Computed values

We ran Boltzmann equation in r2SCAN on ThSmN₂Cl (space group P3m1, #156) (temperature: 300) and found that its direction-averaged lattice contribution to the thermal conductivity at 300 K from Boltzmann transport theory at the r2SCAN level is 7.26 W/m·K, its smallest principal value of the lattice thermal conductivity tensor at 300 K calculated with the r²SCAN functional is 1.79 W/m·K, its r2SCAN anisotropy ratio (max/min) of the lattice thermal conductivity κ_L at 300 K is 5.6, its mode-averaged phonon linewidth normalized by frequency at 300 K with the r2SCAN meta-GGA is 1.3 % and its fractional contribution of intermode tunnelling to κ_ph at T = 300 K from the phonon Boltzmann equation in r2SCAN is 1 %. We ran DFT (r2SCAN) on Ir₃Fe (space group I4/mmm, #139) and found that its E_f is -0.10 eV atom⁻¹. When Sr(OH)2 (space group Pnma) is calculated with r2SCAN+rVV10, the crystal density is 3.55 g cm⁻³, the decomposition energy (negative if stable) is -55 meV/atom and the cohesive energy per atom is 4.48 eV atom⁻¹. When Y₂PBr₂ (space group P3̄m1, #164) is calculated with optB86b-vdW, the total magnetic moment per atom is 0.00 μB/atom. When ThSrF₆ (space group I4₁/a, #88) is calculated with r2SCAN+rVV10, the crystal density is 5.69 g cm⁻³ and the cohesive energy per atom is 5.91 eV atom⁻¹. When NiScSi (space group Pnma, #62) is calculated with DFT (r2SCAN), the elastic bulk modulus is 143 GPa, the shear modulus G is 79 GPa and the E is 199 GPa. We ran hybrid DFT (HSE06) on Li₅CSe₂ (space group C2/m, #12) and found that its calculated lowest direct bandgap is 3.72 eV. We ran DFT-PBE on ordered ZnS₀.₅Te₀.₅ (space group R3m, #160) (+1.5% (0001) biaxial strain) and found that its E_strain is 3.948 meV/atom and its average in-plane normal stress (+ tensile, − compressive) is 1.662 GPa. When AlIrY (space group Pnma, #62) is calculated with DFT (r2SCAN), the E_f is -1.01 eV atom⁻¹. We ran PBEsol on HSE06 bands + spin-orbit coupling on ordered AlP₀.₅Sb₀.₅ (space group P4̄m2, #115) (+0.75% axial strain in the [001] direction) and found that its average μ_h normal to the stress axis at 300 K is 771.6 cm²/(V s). When Hg₃PtMg₄Ba₂ (space group P4mm, #99) is calculated with DFT (r2SCAN), the E_f is -0.46 eV atom⁻¹. When KTlTe2 (space group P63/mmc) is calculated with r2SCAN+rVV10, the crystal density is 5.32 g cm⁻³, the decomposition energy (negative if stable) is 59 meV/atom and the cohesive energy per atom is 2.68 eV atom⁻¹. We ran r2SCAN+rVV10 on CaNaSb (space group P6̄2m, #189) and found that its average volume per atom is 28.5 Å³ per atom. We ran r2SCAN+rVV10 on CsC2N3 (space group C2) and found that its crystal density is 3.53 g cm⁻³ and its cohesive energy per atom is 5.36 eV atom⁻¹. We ran DFT-PBEsol on zinc-blende boron monophosphide (+2.4% (001) biaxial strain) and found that its lowest optical-branch frequency at the BZ center (negative for an imaginary mode) is 780.4 cm^-1, its orientation-averaged phonon thermal conductivity at 300 K is 396.4 W/m·K, its lattice contribution to the thermal conductivity normal to the c axis at 300 K is 397.0 W/m·K, its c-axis component of the lattice thermal conductivity tensor at 300 K is 395.1 W/m·K and its average lattice thermal conductivity of the isotopically pure crystal at 300 K is 436.7 W/m·K. When unstrained BP (F-43m) is measured, the thermal conductivity is 350 W/(m K) (300 K) and the thermal conductivity is 490 W/(m K). When unstrained BP (zincblende, F-43m) is measured, the thermal conductivity is 4.6 W/(cm K). We ran r2SCAN+rVV10 on TlI7 (space group P21/m) and found that its E_f is -0.14 eV atom⁻¹.